We ran BLYP on LaSbS2Br2 in P21/c (remark: it relaxed far from the starting structure) and found that its calculated minimum direct band gap is 2.31 eV. When AuPd₅Ti₆ in Immm, orthorhombic is calculated with r2SCAN, the calculated VBM–CBM gap is 0.00 eV. When CdMn₄Nb in F4̄3m, cubic is calculated with MACE-MPA-0 (machine-learned potential), the enthalpy of formation is 0.03 eV atom⁻¹. We ran r2SCAN on RbKPtC2 in P3m1 and found that its magnitude of the K quadrupole coupling constant is 3.78 MHz and its maximum potassium nuclear quadrupole resonance (NQR) frequency is 1.89 MHz. We ran DD-RSH-CAM on Zn₂ScSbO₆ in R3, rhombohedral (uniaxial strain ∥ [0001]: +3.6%) and found that its calculated VBM–CBM gap is 5.76 eV. We ran r2SCAN+rVV10 on YTeS in Immm, orthorhombic and found that its Y–S nearest-neighbor distance is 2.66 Å and its shortest Te–Te distance is 2.79 Å. We ran r2SCAN on the P 2p XPS peak of Pd₂CaP₂ in I4/mmm, tetragonal (reference: CoP, in space group 62) and found that its binding energy below the Fermi energy is 129.15 eV, its core-level shift is -0.35 eV, its ΔBE (initial-state contribution) is -0.33 eV and its core-hole screening contribution to the binding energy shift is -0.02 eV. When Cu2ZnSiSe3S in Cm (at 300 K) is calculated with r2SCAN, the median mean free path (MFP) of heat-conducting phonons is 160 nm, the median group velocity of heat-carrying phonons is 2.5 km/s and the median relaxation time τ of the heat carriers is 56 ps. When MgCoRh2N in P4/mmm is calculated with r2SCAN, the average Bader volume of Mg is 5.4 Å3, the average Bader volume of Co is 12.1 Å3, the average Bader volume of Rh is 18.6 Å3 and the average Bader volume of N is 7.5 Å3. We ran r2SCAN+rVV10 on Sc₂AsTe in R3̄m, rhombohedral and found that its compression modulus is 81 GPa. When MgPb₂Si₂O₇ in P4̄2₁m, tetragonal is calculated with r2SCAN, the reciprocal of the direction-averaged inverse hole effective mass is 2.561 m_e, the Hill shear modulus is 38.55 GPa, the VRH-averaged elastic modulus E is 99.84 GPa, the elastic tensor component C11 is 134.2 GPa and the elastic tensor component C12 is 62.86 GPa. When Ra₂KIO₆ in Fm3̄m, cubic is calculated with r2SCAN + SOC, the depth of the split-off band below the valence-band maximum is 0.018 eV, the spin splitting ΔE_VB is 0.00 meV, the valence-band spin-splitting strength α_v is 0.00 eV Å, the energy separation of the spin-split conduction bands is 0.00 meV and the spin-splitting parameter α of the conduction band is 0.00 eV Å. We ran r2SCAN on LuO₃H₃ in R3̄, rhombohedral and found that its distance to the convex hull is 0.0 meV per atom, its atomization energy per atom is 4.91 eV atom⁻¹ and its density ρ is 5.48 g/cm3. Measurements on TiMgO3 (ilmenite structure, R-3) find a longitudinal speed of sound of 8.38 km/s (polycrystal). When TiMgO₃ in R32, rhombohedral (ordered R32 structure with 12% unlike-atom pairs) is calculated with MACE-MPA-0 (machine-learned potential), the Hill shear modulus is 38.90 GPa, the VRH-averaged elastic modulus E is 103.5 GPa, the highest Γ-point phonon frequency of the simulation cell is 699.5 cm-1, the E_rel (reference: R3̄ ordering, 25% unlike pairs) is 174.8 meV per atom, the Poisson's ratio (Voigt–Reuss–Hill average) is 0.330 and the polycrystalline longitudinal elastic wave velocity v_l is 6.553 km/s. Experimentally, Th2S3 (Pnma) has a = 10.99, b = 3.96, c = 10.85 Å (diffraction, on the paper's own axes). We ran PBE on Th₂S₃ in Pnma, orthorhombic and found that its unit-cell parameter a is 10.876 Å, its b-axis length is 3.932 Å and its cell parameter along the c axis is 10.933 Å. We ran PBE0 on a Zr atom occupying a La lattice site complexed with a missing La atom (ZrLa–VLa) in hexagonal La₂O₃ in P3̄m1, trigonal (remark: the host may rearrange around Zr_La–v_La(0); the host may rearrange around v_La(-1)) and found that its complex binding energy (isolated defects minus complex) for (Zr_{La}–V_{La})× from Zr_{La}• + V_{La}′ is 0.94 eV. When Mo₆BaS₈ in R3̄, rhombohedral is calculated with r2SCAN, the bulk resistivity times mean free path along the axis where the product is largest is 186 ×10⁻¹⁶ Ω m² and the transport spin polarization is -35 %. When Pr₂GeBr₂ in P3̄m1, trigonal is calculated with r2SCAN+rVV10, the conduction-band density-of-states effective mass is 0.96 m_e, the conduction-band effective DOS at room temperature is 2.4e+19 cm⁻³, the splitting between the lowest and second-lowest conduction bands is 2.39 eV, the hole effective mass m_p* is 1.2 m_e, the valence-band density-of-states effective mass is 2.5 m_e and the effective density of states in the valence band at room temperature is 1e+20 cm⁻³. When Fe₂P₂O₇ in C2/m, monoclinic is calculated with r2SCAN+U shifted to the HSE06 gap, the long-wavelength refractive index is 1.73, the ion-clamped dielectric constant is 2.98, the refractive index at 589 nm is 1.74, the static electronic birefringence is 0.025, the birefringence at a wavelength of 589 nm is 0.028 and the Abbe number V_d is 57. We ran r2SCAN+rVV10 on a monoclinic Ta₆S (100)/fcc Cu (110) stack, coincidence cell 4 and found that its work of interfacial separation is 3.42 J m⁻², its shortest film–substrate distance is 2.33 Å and its contact potential difference Φ(Ta₆S) − Φ(Cu) is -0.677 eV. We ran r2SCAN+U on ordered Ba₀.₅Ca₀.₅Fe₂O₄ in P3̄1m, trigonal and found that its m_h* (ab plane) is 7.6 m_e and its m*_h,∥c is 3.9 m_e. When YWN3 in Cmcm is calculated with HSE06, the ion-clamped dielectric constant is 6.91, the refractive index is 2.63, the birefringence δ is 0.329, the R (below E_g) is 0.201 and the electronic part of the polarisability (α_el) is 10.8 Å³ per formula unit. When MgHfV2O6 in P1 is calculated with r2SCAN+U, the stiffness matrix element C11 is 323 GPa, the stiffness matrix element C12 is 156 GPa, the stiffness matrix element C13 is 123 GPa, the stiffness matrix element C22 is 322 GPa, the stiffness matrix element C23 is 126 GPa and the stiffness matrix element C33 is 277 GPa. We ran r2SCAN on CsRh(SeO4)2 in P-3 and found that its effective mass of electrons is 5.50 m_e.